compound, symmetry, case, theory, remark, result, lab value
BaIrP, P213, -, r2SCAN, -, mass density 8.71 g/cm³; cohesion energy 5.27 eV atom⁻¹; Fermi-level density of states 0.28 per eV per atom, -
YPdGe, Imm2, -, r2SCAN, -, mass density 7.63 g/cm³; E_hull (compound itself excluded from the hull) -51 meV/atom; cohesion energy 5.08 eV atom⁻¹; Fermi-level density of states 0.37 per eV per atom, -
Rh3Pb2Se2, R-3m, -, r2SCAN, -, magnetization M 0.00 μ_B/atom, -
Mg2AgAu, Fm-3m, -, r2SCAN, -, "solar absorptance of a flat surface 18 %; −ε_1/ε_2 at 633 nm 0.65; reflectance at 633 nm 71 %; T_vis (daylight, 10 nm thick film) 19 %; reflectance contrast between polarisations at 633 nm 0 points; second-largest principal plasma energy ħω_p as a fraction of the largest 1", -
LiAlGe, No. 109, -, PBEsol, -, out-of-plane (c-axis) ρλ product 25.49 10⁻¹⁶ Ω m², -
ThRhSi, No. 109, -, r2SCAN, -, V/N 20.9 Å^3/atom, -
pyrite-type MgSe₂, -, -, PBE, -, calculated smallest direct gap 1.85 eV, -
Cu₂ScGaO₄, No. 166, 1 + 1 superlattice, r2SCAN, doubtful: two programs disagree under PBEsol, harmonic average of the effective mass of holes over crystal directions 8.551 m0, -
ordered Ge₀.₅Si₀.₅C, No. 187, -1% uniaxial strain along [1-100], PBE+D3(BJ), -, V/N 14.3 Å^3/atom, -
rutile iridium dioxide, -, -2% biaxial strain in the (110) plane, r2SCAN, -, calculated band-gap energy 0.00 eV, "unstrained IrO2 (rutile, P42/mnm): band gap 0 eV (metallic, no gap)"
Li₆O₂ClBr, No. 123, "+3.6% uniaxial strain along [001], other dimensions held", PBEsol+D3(BJ), -, lowest ω_opt(Γ) (< 0 if imaginary) 117.2 cm-1, -
Ca₃PCl₃ perovskite, -, -, PBEsol, without LO-TO splitting, maximum zone-center phonon frequency (no LO-TO splitting) 277 cm-1, -
ZnGaON, P3m1, -, QSGW with the vertex, -, fundamental gap from vertex-corrected quasiparticle self-consistent GW 3.63 eV; E_g^dir (QSGW + vertex) 3.63 eV, -
rock-salt calcium monotelluride, No. 225, -, HSEsol, -, magnetization M 0.00 μ_B/atom, -
CdCl₂ (cadmium(II) chloride), No. 166, at 3 GPa, PBE+D3(BJ), without LO-TO splitting, maximum zone-center phonon frequency (no LO-TO splitting) 250 cm-1, -
CoNi₃Si₄, No. 31, -, PBEsol, -, density of states N(E) averaged over approximately E_F ± 0.4 eV 0.287 states/eV per atom, -
CsCaBr₃ (caesium calcium bromide), No. 194, -, r²SCAN+rVV10, -, ω_max(Γ) without LO-TO splitting 291 cm-1; position of the strongest Raman peak between 120 and 400 cm⁻¹ 152 cm-1; Raman scattering efficiency of the strongest peak in the 120–400 cm⁻¹ range 79.7 10⁻⁹ per cm and steradian; differential Raman cross-section per unit volume summed over all non-LO lines between 120 and 400 cm⁻¹ 98.8 10⁻⁹ per cm and steradian; area of the dominant Raman band in the 120–400 cm⁻¹ window normalised to the whole-spectrum area 54 %, -
CsCl-type LaZn, -, -, PBEsol, -, density of states N(E) averaged over approximately E_F ± 0.2 eV 1.005 states/eV per atom; mean Fermi velocity ⟨v_F⟩ 4.412 10⁵ m/s; intraband plasma frequency ω_p (isotropic average) 5.073 eV; mean ρ_0 × λ over crystal directions 10.64 10⁻¹⁶ Ω m², -
KFeGeO4, P63, -, r²SCAN+U, -, "maximum atomic magnetic moment μ_max 3.78 Bohr magnetons; magnetic polarization J 0.00 T; lowest energy among non-FM spin configurations, referenced to FM -12.4 meV per magnetic atom", -
Rb₂RhF₆, No. 164, -, r2SCAN, -, magnetization M 0.00 μ_B/atom, -
CsFeHfTe₄, No. 8, -, HSE06, -, calculated band-gap energy 0.92 eV, -
SrMnO₂, No. 63, -, r2SCAN, -, mass density 5.20 g/cm³; E_hull (compound itself excluded from the hull) 51 meV/atom; cohesion energy 5.11 eV atom⁻¹, -
ordered Ga₀.₅Al₀.₅P, No. 115, -, LDA, -, V/N 20.1 Å^3/atom, -
MnHg, No. 62, -, r2SCAN, -, V/N 18.4 Å^3/atom, MnHg (Pm-3m): volume 18.21 Å³/atom (diffraction)